First-principles data

Within r2SCAN+rVV10, monoclinic Bi₃ScS₆ in P2₁/m, no. 11 is found to have a vibrational entropy at 50 K of 56 J/(mol K), a vibrational entropy at 100 K of 137 J/(mol K), a vibrational entropy at 200 K of 268 J/(mol K), a vibrational entropy at 298 K of 358 J/(mol K), a vibrational entropy at 600 K of 527 J/(mol K) and a vibrational entropy at 1000 K of 653 J/(mol K). tetragonal BaGa₄Ge₃ in P4/mmm, no. 123 was studied in r²SCAN, where its ΔE_hull equals 121 meV/atom, its atomisation energy per atom equals 3.33 eV atom⁻¹, its total DOS at the Fermi energy equals 0.28 per eV per atom, its band value of the electronic specific heat coefficient equals 5.28 mJ/(mol K²) and its ρ equals 6.03 g/cc. Within r²SCAN, orthorhombic MgB₂O₄ in Pbcn, no. 60 is found to have a vibrational entropy at 50 K of 4.9 J/(mol K), a vibrational entropy at 100 K of 19.6 J/(mol K), a vibrational entropy at 200 K of 56.7 J/(mol K), a vibrational entropy at 298 K of 91.0 J/(mol K), a vibrational entropy at 600 K of 175.7 J/(mol K) and a vibrational entropy at 1000 K of 252.7 J/(mol K). Within r²SCAN, Hf5Co2Au in I4/mcm is found to have a ΔE_hull of 91 meV/atom, an atomisation energy per atom of 5.87 eV atom⁻¹, a total DOS at the Fermi energy of 0.83 per eV per atom, a band value of the electronic specific heat coefficient of 15.60 mJ/(mol K²), a ρ of 13.69 g/cc and a formation enthalpy with spin-orbit coupling of -0.310 eV atom⁻¹. Within r²SCAN, La2MgAu3Sn4 in P-4m2 is found to have a ΔE_hull of 55 meV/atom, an atomisation energy per atom of 3.95 eV atom⁻¹, a total DOS at the Fermi energy of 0.35 per eV per atom, a band value of the electronic specific heat coefficient of 8.2 mJ/(mol K²), a ρ of 9.20 g/cc and a formation enthalpy with spin-orbit coupling of -0.673 eV atom⁻¹. Within PBEsol+DMFT, TiVMo2N4 in P3m1 (on the lattice of ZrVMo2N4) is found to have a Sommerfeld coefficient γ of 19.016 mJ/(mol K²). Within r²SCAN, orthorhombic TiV₂Sn in Ama2, no. 40 is found to have a ΔE_hull of 121 meV/atom, an atomisation energy per atom of 4.52 eV atom⁻¹, a total DOS at the Fermi energy of 0.76 per eV per atom, a band value of the electronic specific heat coefficient of 7.20 mJ/(mol K²), a ρ of 6.73 g/cc and a formation enthalpy with spin-orbit coupling of -0.199 eV atom⁻¹. Within r²SCAN, hexagonal CeCuAl in P6̄2m, no. 189 is found to have a ΔE_hull of 5 meV/atom, an atomisation energy per atom of 4.18 eV atom⁻¹, a total DOS at the Fermi energy of 0.96 per eV per atom, a band value of the electronic specific heat coefficient of 6.81 mJ/(mol K²) and a ρ of 6.34 g/cc. tetragonal La₂Cu₄SnGe₃ in P4̄m2, no. 115 was studied in r²SCAN, where its ΔE_hull equals 33 meV/atom, its atomisation energy per atom equals 4.38 eV atom⁻¹, its total DOS at the Fermi energy equals 0.36 per eV per atom, its band value of the electronic specific heat coefficient equals 8.6 mJ/(mol K²), its ρ equals 7.63 g/cc and its formation enthalpy with spin-orbit coupling equals -0.543 eV atom⁻¹. Within r²SCAN, triclinic Li₈TaO₆ in P1̄, no. 2 is found to have a vibrational entropy at 50 K of 8 J/(mol K), a vibrational entropy at 100 K of 36 J/(mol K), a vibrational entropy at 200 K of 129 J/(mol K), a vibrational entropy at 298 K of 222 J/(mol K), a vibrational entropy at 600 K of 440 J/(mol K) and a vibrational entropy at 1000 K of 621 J/(mol K). tetragonal PbZr₂O₂ in I4/mmm, no. 139 was studied in r²SCAN, where its ΔE_hull equals 106 meV/atom, its atomisation energy per atom equals 6.25 eV atom⁻¹, its total DOS at the Fermi energy equals 0.48 per eV per atom, its band value of the electronic specific heat coefficient equals 5.60 mJ/(mol K²), its ρ equals 8.58 g/cc and its formation enthalpy with spin-orbit coupling equals -2.290 eV atom⁻¹. monoclinic IrCo₂(001) surface in C2/m, no. 12 (5.8 Å thick) was studied in PBEsol+DMFT, where its Sommerfeld coefficient γ equals 44.10 mJ/(mol K²). tetragonal Sc₂VGaC in P4/mmm, no. 123 was studied in r²SCAN, where its ΔE_hull equals 47 meV/atom, its atomisation energy per atom equals 5.29 eV atom⁻¹, its total DOS at the Fermi energy equals 0.29 per eV per atom, its band value of the electronic specific heat coefficient equals 3.40 mJ/(mol K²) and its ρ equals 4.58 g/cc. Within r²SCAN, tetragonal Pd₅InSn in P4/mmm, no. 123 is found to have a ΔE_hull of 43 meV/atom, an atomisation energy per atom of 4.22 eV atom⁻¹, a total DOS at the Fermi energy of 0.26 per eV per atom, a band value of the electronic specific heat coefficient of 4.27 mJ/(mol K²), a ρ of 10.5 g/cc and a formation enthalpy with spin-orbit coupling of -0.481 eV atom⁻¹. Ta5WRu4 in P4/mmm was studied in PBEsol+DMFT, where its Sommerfeld coefficient γ equals 28.13 mJ/(mol K²). Within r2SCAN, harmonic, at constant volume, ThNi5 in P6/mmm is found to have a harmonic heat capacity at 298 K by r2SCAN of 139.8 J/(mol K). Within r²SCAN, tetragonal LiAgF₅ in I4̄, no. 82 is found to have a ΔE_hull of 7 meV/atom, an atomisation energy per atom of 2.89 eV atom⁻¹, a total DOS at the Fermi energy of 0.07 per eV per atom, a band value of the electronic specific heat coefficient of 1.19 mJ/(mol K²) and a ρ of 3.92 g/cc. Within PBEsol+DMFT, orthorhombic HfCoGe in Pnma, no. 62 is found to have a Sommerfeld coefficient γ of 6.576 mJ/(mol K²). Within PBEsol+DMFT, monoclinic CoTi₂S₄ in C2/m, no. 12 is found to have a Sommerfeld coefficient γ of 18.599 mJ/(mol K²). Ca2Pd3CuAl4 in P-4m2 was studied in r²SCAN, where its ΔE_hull equals 52 meV/atom, its atomisation energy per atom equals 4.14 eV atom⁻¹, its total DOS at the Fermi energy equals 0.46 per eV per atom, its band value of the electronic specific heat coefficient equals 10.9 mJ/(mol K²) and its ρ equals 5.07 g/cc. Within r2SCAN+U, tetragonal Gd₂Mo₂O₇ in I4₁/a, no. 88 is found to have a volume V at room temperature of 12.85 Å3/atom, a mass density at room temperature of 7.26 g/cc, a static bulk modulus B0 of 194 GPa, a volumetric elastic modulus at 0 K of 190 GPa, a volumetric elastic modulus at room temperature of 186 GPa and a Cp(300 K) of 221 J/(mol K). When Gd2Mo2O7 (Fd-3m) is measured, the bulk modulus is 151.8 GPa (powder, 295 K, synchrotron XRD in a diamond anvil cell). Within r²SCAN, orthorhombic MnNi₄Ir in Cmmm, no. 65 is found to have a ΔE_hull of 50 meV/atom, an atomisation energy per atom of 4.93 eV atom⁻¹, a total DOS at the Fermi energy of 0.78 per eV per atom, a band value of the electronic specific heat coefficient of 11.10 mJ/(mol K²), a ρ of 11.44 g/cc and a formation enthalpy with spin-orbit coupling of -0.108 eV atom⁻¹. tetragonal Ru₂GeSi in P4/mmm, no. 123 was studied in r²SCAN, where its ΔE_hull equals 42 meV/atom, its atomisation energy per atom equals 5.71 eV atom⁻¹, its total DOS at the Fermi energy equals 0.15 per eV per atom, its band value of the electronic specific heat coefficient equals 1.40 mJ/(mol K²) and its ρ equals 9.67 g/cc. Cs6Rb2Au2O in C2/m was studied in r²SCAN, where its ΔE_hull equals 42 meV/atom, its atomisation energy per atom equals 1.81 eV atom⁻¹, its total DOS at the Fermi energy equals 0.51 per eV per atom, its band value of the electronic specific heat coefficient equals 13.2 mJ/(mol K²), its ρ equals 3.20 g/cc and its formation enthalpy with spin-orbit coupling equals -0.402 eV atom⁻¹. MgPtIn2 in Cmcm was studied in r²SCAN, where its ΔE_hull equals 14 meV/atom, its atomisation energy per atom equals 3.59 eV atom⁻¹, its total DOS at the Fermi energy equals 0.35 per eV per atom, its band value of the electronic specific heat coefficient equals 3.28 mJ/(mol K²), its ρ equals 9.00 g/cc and its formation enthalpy with spin-orbit coupling equals -0.531 eV atom⁻¹. Within PBEsol+DMFT, Zr4Fe7Ge6 in Im-3m (+4.5% biaxial strain in the (001) plane) is found to have a Sommerfeld coefficient γ of 229.2 mJ/(mol K²). tetragonal Sc₅InGa₄ in P4/mmm, no. 123 was studied in r²SCAN, where its ΔE_hull equals 53 meV/atom, its atomisation energy per atom equals 3.99 eV atom⁻¹, its total DOS at the Fermi energy equals 0.39 per eV per atom, its band value of the electronic specific heat coefficient equals 9.1 mJ/(mol K²) and its ρ equals 5.29 g/cc. tetragonal SrRhSi in P4/nmm, no. 129 was studied in PBEsol+DMFT, where its Sommerfeld coefficient γ equals 3.390 mJ/(mol K²). Within PBEsol+DMFT, rhombohedral W₂CoAl₃ in R3̄m, no. 166 (-3% (0001) biaxial strain) is found to have a Sommerfeld coefficient γ of 3.282 mJ/(mol K²). Within r²SCAN, hexagonal Zr₄Al₃C₆ in P6₃/mmc, no. 194 is found to have a ΔE_hull of 0.0 meV/atom, an atomisation energy per atom of 6.83 eV atom⁻¹, a total DOS at the Fermi energy of 0.07 per eV per atom, a band value of the electronic specific heat coefficient of 2.2 mJ/(mol K²) and a ρ of 5.36 g/cc. lacroixite (NaAl(PO₄)F) was studied in r²SCAN, where its constant-volume heat capacity at 50 K equals 12.0 J/(mol K), its constant-volume heat capacity at 100 K equals 43.2 J/(mol K), its constant-volume heat capacity at 200 K equals 98.4 J/(mol K), its constant-volume heat capacity at 298 K equals 131.2 J/(mol K), its constant-volume heat capacity at 600 K equals 174.4 J/(mol K) and its constant-volume heat capacity at 1000 K equals 189.6 J/(mol K). Within r²SCAN, tetragonal La₂Pd₃AgAl₄ in P4̄m2, no. 115 is found to have a ΔE_hull of 40 meV/atom, an atomisation energy per atom of 4.50 eV atom⁻¹, a total DOS at the Fermi energy of 0.70 per eV per atom, a band value of the electronic specific heat coefficient of 16.6 mJ/(mol K²) and a ρ of 6.71 g/cc.